DFT results

4H-SiC (space group P63mc), Be on Si's site next to F on C's site
functional: HSE06
metastable (+1/0) CTL above the VBM: 2.08 eV
metastable (+1/0) CTL below the CBM: 1.06 eV
metastable (0/−1) CTL above the VBM: 1.90 eV
metastable (0/−1) CTL below the CBM: 1.24 eV

elemental silicon, substitutional As dopant, in the growth that favours it most
functional: r²SCAN with HSE06 band edges
remark: further charges may be stable
E_form (EF at midgap): 0.33 eV

2D heterostructure W₀.₇₅Mo₀.₂₅Se₂/InSe
functional: r²SCAN+rVV10
interface binding energy: 14.3 meV/Å^2
interface spacing: 3.52 Å
interfacial dipole step ΔV: -0.0356 eV

orthorhombic Bi₃Sb (space group Pmm2)
functional: r²SCAN+rVV10
calculated energy gap including spin-orbit interaction: 0.00 eV

orthorhombic SrYb₂O₄ (space group Pnma)
functional: r2SCAN
total magnetic moment per atom: 0.29 μ_B/atom

monoclinic XeF₄ (10-2) with a PbFCl-type LaSF (001) overlayer
functional: r²SCAN+rVV10 with HSE06 band edges
VBO (LaSF relative to XeF₄): 2.02 eV
CBO (LaSF relative to XeF₄): -0.27 eV

hexagonal LaMgRu (space group P-62m), 99Ru nuclear gamma resonance (NGR) spectrum
functional: r2SCAN
average isomer shift relative to Ru metal: -0.02 mm/s

tetragonal MnCoTiSi₂ (space group I-4m2)
functional: r2SCAN
remark: doubtful
formation energy: -0.46 eV per atom

monoclinic Sr₅LaTe₆ (space group C2/m)
functional: r²SCAN+rVV10
average Bader charge of Sr: 1.45 e
average Bader charge of La: 1.67 e
average Bader charge of Te: -1.49 e

rhombohedral Ba₂Ti₇O₁₆ (space group R-3), p-type conduction
functional: r²SCAN+SOC
maximum S²σ/τ at room temperature: 22 ×10¹⁰ W/(m K² s)
maximum S²σ/τ at 600 K: 27 ×10¹⁰ W/(m K² s)
maximum S²σ/τ at 900 K: 28 ×10¹⁰ W/(m K² s)

triclinic Li₂PbRuCl₈ (space group P-1)
functional: r²SCAN+rVV10
Pb 6s orbital occupancy per atom: 2.0
occupied Pb 6s band center relative to the valence band maximum: -6.61 eV
Pb 6p orbital occupancy per atom: 1.2
Ru 4d orbital occupancy per atom: 6.3
occupied Ru 4d band center relative to the valence band maximum: -3.42 eV
Cl 3p orbital occupancy per atom: 5.4

SrMgAg₂Ga₂, (10-10) surface slab, about 12 Å thick, with Au for the outermost Ag
functional: PBEsol
mean nearest-neighbour distance: 2.721 Å
separation of the outermost nuclei along the surface normal: 10.49 Å

monoclinic Cs₃Ce₂YSe₆ (space group C2/m)
functional: r²SCAN+rVV10
conduction-band effective mass along b: 0.80 m_0
electron effective mass m* parallel to the reciprocal axis a*: 0.80 m_0
electron effective mass me* along the c direction: 0.82 m_0

MgCd2SeTe2 (space group C2), neutral Li interstitial, 24-atom cell
functional: HSE06
calculated maximum bandgap in the neighbourhood of the Fermi energy: 1.077 eV
calculated energy gap between occupied and unoccupied states: 0.000 eV

tetragonal MnGa (space group I4₁/amd)
functional: r2SCAN
ε1 at 633 nm: -0.36
imaginary part of the relative permittivity at 633 nm: 24

rhombohedral Na₃Tl₃MgCl₈ (space group R-3m)
functional: HSE06
calculated band gap: 3.78 eV

monoclinic NiBi₂ (space group C2/m)
functional: r2SCAN
elastic tensor component C46: -5.4 GPa

W2RhPt6 (space group C2/m)
functional: r2SCAN
principal EFG component Vzz at the W site: 7.22 ×10²¹ V/m²
principal EFG component Vzz at the Rh site: 3.63 ×10²¹ V/m²
EFG asymmetry (Rh): 0.51

triclinic Sr₂MnMoO₆ (space group P1)
functional: r²SCAN+U
bulk modulus: 135 GPa

rhombohedral BaZr₄(PO₄)₆ (space group R-3), CB electrons
functional: HSE06+SOC
remark: The electrons are so heavy that they may hop rather than move in bands, which the calculation assumes
maximum S²σ/τ at room temperature: 5.2 ×10¹⁰ W/(m K² s)
maximum S²σ/τ at 600 K: 5.0 ×10¹⁰ W/(m K² s)
maximum S²σ/τ at 900 K: 4.9 ×10¹⁰ W/(m K² s)

cubic inverse perovskite Ca₃GeO
functional: HSE06+SOC
Seebeck coefficient at zero doping and T = 300 K: -9 uV/K
Seebeck coefficient at zero doping and T = 600 K: 14 uV/K
Seebeck coefficient at zero doping and T = 900 K: 31 uV/K

rhombohedral Ba₂AuP (space group R-3m), (11-20) surface, 18.5 Å film
functional: HSEsol+SOC
surface ionisation energy: 3.50 eV

tetragonal K₅UBr₈ (space group I-4)
functional: r²SCAN+U shifted to the HSE06 gap
refractive index at 589 nm (E ⊥ c): 1.77
index of refraction along c at a wavelength of 589 nm: 1.78

triclinic Ac₃NCl₆ (space group P-1)
functional: r²SCAN+rVV10
Ac–N nearest-neighbor distance: 2.42 Å
Ac–Cl nearest-neighbor distance: 2.90 Å

MoIr3 (space group P63/mmc), +1.5% biaxial strain in the (0001) plane
functional: PET-OMat-S (machine-learned potential)
cell volume per atom: 14.9 Å³ per atom
observed: unstrained MoIr3 (P63/mmc): volume = 14.29 Å³/atom (diffraction)

triclinic CuPdPuO₆ (space group P-1)
functional: r²SCAN+U
total magnetic moment per atom: 0.22 μ_B/atom

trigonal Cs₂PdC₂ (space group P-3m1), CB electrons
functional: r²SCAN+SOC
maximum S²σ/τ at room temperature: 21 ×10¹⁰ W/(m K² s)
maximum S²σ/τ at 600 K: 49 ×10¹⁰ W/(m K² s)
maximum S²σ/τ at 900 K: 70 ×10¹⁰ W/(m K² s)

trigonal MnCo₃Ga₂ (space group P-3m1), (0001) surface, Co termination above Ga
functional: r2SCAN
work function φ: 4.02 eV

orthorhombic Tl₂PO₃ (space group Pbca)
functional: r²SCAN shifted to the HSE06 gap
RI (long-wavelength limit): 2.12
electronic contribution to the dielectric constant: 4.48
n at 589 nm: 2.21
long-wavelength birefringence: 0.053
birefringence (λ = 589 nm): 0.067
V-number: 16

tetragonal BaCr₂As₂ (space group I4/mmm), (001) surface, a half layer of Ba termination above As
functional: r2SCAN
outward relaxation of surface Ba atoms relative to the slab center: -0.46 Å

Ba2ScCl7 (space group P21/c)
functional: r²SCAN+rVV10 shifted to the HSE06 gap
RI (long-wavelength limit): 1.79
electronic contribution to the dielectric constant: 3.22
n at 589 nm: 1.83
long-wavelength birefringence: 0.024
birefringence (λ = 589 nm): 0.025
V-number: 38

tetragonal V₃Si₂ (space group P4/mbm)
functional: r2SCAN
formation energy: -0.54 eV per atom